Formula	Space group	Case	Method	Remark	Result	measured
BaLaCu10	#47	-	r²SCAN	-	reflectance (λ = 450 nm) 48 %; reflectance (λ = 550 nm) 51 %; reflectance (λ = 633 nm) 60 %; reflectance (λ = 650 nm) 63 %	-
Mg3Nb2O8	#64	(001) face, terminated by a half-occupied layer of Mg2O2 over O, Nb, MgO4, Nb, O and Mg2O2	r²SCAN	-	occupied surface-state energy referenced to the valence band top 0.11 eV; surface LUMO depth below the bulk conduction band minimum 0.42 eV; half the trace of the surface stress tensor (tensile positive) 1.7 N/m	-
MnRhP	#189	-	r²SCAN	-	pressure derivative of the highest mode frequency 3.9 cm-1/GPa; Grüneisen parameter γi of the highest-wavenumber mode 1.75; minimum mode Grüneisen parameter for frequencies at or above 50 cm-1 1.1; bulk modulus B 169 GPa	bulk modulus = 213.5 GPa (high-pressure X-ray diffraction)
SrY2Mg	#99	-	r²SCAN	-	logarithmic derivative of the magnetic moment with respect to volume 0.45; modulus of hydrostatic compression 28.9 GPa	-
Zr3AlGe2Si3	#63	(010) face	r²SCAN	-	work function Φ 4.51 eV	-
Ti6FeRh	#139	-	r²SCAN	-	absorptive part of the interband relative permittivity at 0.5 eV 67; absorptive part of the interband relative permittivity at 0.75 eV 54; absorptive part of the interband relative permittivity at 1 eV 34; absorptive part of the interband relative permittivity at 1.25 eV 31; absorptive part of the interband relative permittivity at 1.5 eV 28; absorptive part of the interband relative permittivity at 2 eV 26	-
ZrRu2IrB	#123	-	r²SCAN	-	electronic density of states N(EF) with SO coupling 0.27 per eV per atom; E_coh with spin-orbit coupling 6.70 eV per atom	-
CaC2-III	C2/m	-	r²SCAN	-	ω_max 1933 cm⁻¹; average phonon wavenumber 420 cm⁻¹; ΘD from the first moment of the phonon DOS 806 K; widest phononic band gap 1505 cm⁻¹; vibrational zero-point energy 78.1 meV/atom; specific heat at constant volume at 298 K 0.928 J/g·K	-
MgLaPt	P4/nmm	(100) surface, 10.5 Å film	PBEsol	-	calculated energy gap 0.00 eV	-
MgZnSeS	#156	magnesium on the zinc site, defect formation energy minimized over growth conditions	r2SCAN with HSE06 band edges	Its formation energy is below zero at every Fermi level, so either the crystal takes up this defect in bulk, or a competing phase that would limit it isn't listed	energy of formation for net charge +2 with the electron chemical potential at the VBM 0.22 eV; energy of formation for net charge 0 with the electron chemical potential at the VBM -0.27 eV	-
Sr3N2	R-3	-	r²SCAN	-	strontium phonon band centre 129 cm⁻¹; nitrogen phonon band centre 302 cm⁻¹	-
Cs2AgSbCl6 double perovskite	Fm-3m	-	r2SCAN+rVV10	-	Vzz(Cs) 0.00 ×10²¹ V/m²; Vzz(Ag) 0.00 ×10²¹ V/m²; Vzz(Sb) 0.00 ×10²¹ V/m²; Vzz(Cl) 13.1 ×10²¹ V/m²; Cl quadrupolar asymmetry parameter ηQ 0.00; Cl NQCC (absolute value) 25.9 MHz	-